Q: What does r²SCAN+U give for triclinic MoMnF6 (No. 2)?
A: The E above hull is 0.0 meV/atom and the mass per unit volume is 3.87 g cm⁻³.

Task: estimate the r²SCAN+rVV10 result for Cs2PbBr3F (Immm).
Answer: E above hull 63 meV/atom, E_coh 3.35 eV per atom, mass per unit volume 4.63 g cm⁻³ and energy of formation including the spin-orbit interaction -1.875 eV per atom

Task: estimate the r²SCAN+U result for trigonal UCrYO6 (No. 163).
Answer: E above hull 50 meV/atom and mass per unit volume 6.65 g cm⁻³

Q: What does r2SCAN meta-GGA give for monoclinic Ru3Ca8N8 (No. 12)?
A: The E above hull is 52 meV/atom, the E_coh is 4.69 eV per atom and the mass per unit volume is 3.92 g cm⁻³.

Q: What does r²SCAN+rVV10 give for monoclinic AuCs6I2Br3 (No. 12)?
A: The E above hull is 59 meV/atom, the E_coh is 2.94 eV per atom, the mass per unit volume is 4.12 g cm⁻³ and the energy of formation including the spin-orbit interaction is -1.609 eV per atom.

Q: What does r2SCAN meta-GGA give for orthorhombic VLaSe3 (No. 62)?
A: The E above hull is 11 meV/atom, the E_coh is 4.90 eV per atom and the mass per unit volume is 6.22 g cm⁻³.

Task: estimate the r2SCAN meta-GGA result for trigonal WHo2Ba3O9 (No. 164) (remark: 4f levels left out).
Answer: E above hull 0.0 meV/atom, mass per unit volume 7.70 g cm⁻³ and energy of formation including the spin-orbit interaction -3.284 eV per atom

Task: estimate the r2SCAN meta-GGA result for monoclinic IrSnCa2O6 (No. 14).
Answer: E above hull 57 meV/atom, E_coh 5.30 eV per atom, mass per unit volume 6.76 g cm⁻³ and energy of formation including the spin-orbit interaction -2.157 eV per atom

Q: What does r²SCAN+rVV10 give for Pa2Br5 (P21/m)?
A: The E above hull is 65 meV/atom, the E_coh is 4.51 eV per atom, the mass per unit volume is 7.00 g cm⁻³ and the energy of formation including the spin-orbit interaction is -1.479 eV per atom.

Task: estimate the r²SCAN+rVV10 result for orthorhombic AuCs4Cl3 (No. 65).
Answer: E above hull 60 meV/atom, E_coh 3.13 eV per atom, mass per unit volume 4.08 g cm⁻³ and energy of formation including the spin-orbit interaction -1.760 eV per atom

Q: What does r2SCAN meta-GGA give for tetragonal thallium metaperiodate (No. 88)?
A: The E above hull is 140 meV/atom, the E_coh is 2.81 eV per atom, the mass per unit volume is 5.93 g cm⁻³ and the energy of formation including the spin-orbit interaction is -0.318 eV per atom.

Task: estimate the r²SCAN+rVV10 result for rhombohedral CrRbSe2 (No. 166).
Answer: E above hull 0.0 meV/atom, E_coh 3.60 eV per atom and mass per unit volume 5.03 g cm⁻³

Q: What does r2SCAN meta-GGA give for trigonal CrMg2LaH8 (No. 164)?
A: The E above hull is 25 meV/atom, the E_coh is 2.80 eV per atom and the mass per unit volume is 3.59 g cm⁻³.

Q: What does r²SCAN+rVV10 give for monoclinic ordered Ba0.5Ca2.5As2 (No. 12)?
A: The E above hull is 107 meV/atom, the E_coh is 3.85 eV per atom and the mass per unit volume is 3.45 g cm⁻³.

Task: estimate the r2SCAN meta-GGA result for Sr2LaF7 (R3m).
Answer: E above hull 68 meV/atom, E_coh 5.65 eV per atom and mass per unit volume 4.90 g cm⁻³

Task: estimate the r²SCAN+rVV10 result for rhombohedral SnZnK2Br6 (No. 146).
Answer: E above hull 81 meV/atom, E_coh 2.88 eV per atom, mass per unit volume 3.47 g cm⁻³ and energy of formation including the spin-orbit interaction -1.286 eV per atom

Task: estimate the r²SCAN+rVV10 result for monoclinic ZrAs2Te (No. 6).
Answer: E above hull 100 meV/atom, E_coh 4.33 eV per atom, mass per unit volume 6.05 g cm⁻³ and energy of formation including the spin-orbit interaction -0.675 eV per atom

Q: What does r2SCAN meta-GGA give for monoclinic yttrium sesquioxide (No. 11)?
A: The E above hull is 78 meV/atom, the E_coh is 7.15 eV per atom and the mass per unit volume is 5.47 g cm⁻³.
Measurements on Y2O3 (Ia-3) find a cohesive energy of 7.21 eV per atom (with the zero-point motion left in, extrapolated to 0 K, from enthalpies of formation and atomisation) and a density of 5.01 g/cm³ (theoretical density).

Q: What does r²SCAN+rVV10 give for orthorhombic MnLiCs2S4 (No. 70)?
A: The E above hull is 92 meV/atom, the E_coh is 3.50 eV per atom and the mass per unit volume is 3.27 g cm⁻³.

Task: estimate the r2SCAN meta-GGA result for Cs3LaF6 (C2/m).
Answer: E above hull 30 meV/atom, E_coh 4.64 eV per atom and mass per unit volume 4.23 g cm⁻³

Task: estimate the r2SCAN meta-GGA result for trigonal AlYbLiF6 (No. 163).
Answer: E above hull 0.0 meV/atom, E_coh 5.17 eV per atom, mass per unit volume 4.96 g cm⁻³ and energy of formation including the spin-orbit interaction -3.766 eV per atom

Q: What does r²SCAN+rVV10 give for orthorhombic Ba5As2O2 (No. 46)?
A: The E above hull is 21 meV/atom, the E_coh is 4.56 eV per atom and the mass per unit volume is 5.05 g cm⁻³.

Task: estimate the r²SCAN+U result for trigonal GaInMnF6 (No. 149).
Answer: E above hull 32 meV/atom and mass per unit volume 3.94 g cm⁻³

Task: estimate the r²SCAN+rVV10 result for monoclinic CeNa2SbTe4 (No. 10).
Answer: E above hull 14 meV/atom, E_coh 3.46 eV per atom and mass per unit volume 5.25 g cm⁻³

Task: estimate the r2SCAN meta-GGA result for Ag3HfF7 (Cm).
Answer: E above hull 14 meV/atom, E_coh 4.42 eV per atom, mass per unit volume 6.64 g cm⁻³ and energy of formation including the spin-orbit interaction -2.495 eV per atom

Task: estimate the r²SCAN+U result for rhombohedral Cr3CoNa3O8 (No. 166).
Answer: E above hull 52 meV/atom and mass per unit volume 4.29 g cm⁻³

Task: estimate the r2SCAN meta-GGA result for hexagonal Co3Sc (No. 194).
Answer: E above hull 15 meV/atom, E_coh 4.74 eV per atom and mass per unit volume 6.93 g cm⁻³

Q: What does r2SCAN meta-GGA give for orthorhombic PtRb2ClF3 (No. 38)?
A: The E above hull is 37 meV/atom, the E_coh is 3.72 eV per atom, the mass per unit volume is 4.84 g cm⁻³ and the energy of formation including the spin-orbit interaction is -2.134 eV per atom.

Q: What does r2SCAN meta-GGA give for orthorhombic BiBaLiS3 (No. 62)?
A: The E above hull is 0.0 meV/atom, the E_coh is 3.87 eV per atom, the mass per unit volume is 5.03 g cm⁻³ and the energy of formation including the spin-orbit interaction is -1.346 eV per atom.

Task: estimate the r2SCAN meta-GGA result for Ba3Ta6Si4O26 (P-62m).
Answer: E above hull 0.0 meV/atom, E_coh 6.98 eV per atom, mass per unit volume 6.15 g cm⁻³ and energy of formation including the spin-orbit interaction -3.229 eV per atom

Task: estimate the r²SCAN+rVV10 result for triclinic CuKI2Br6 (No. 2).
Answer: E above hull 79 meV/atom, E_coh 2.17 eV per atom, mass per unit volume 4.07 g cm⁻³ and energy of formation including the spin-orbit interaction -0.492 eV per atom

Q: What does r2SCAN meta-GGA give for monoclinic SnCuNaS3 (No. 11)?
A: The E above hull is 49 meV/atom, the E_coh is 3.54 eV per atom, the mass per unit volume is 3.88 g cm⁻³ and the energy of formation including the spin-orbit interaction is -0.685 eV per atom.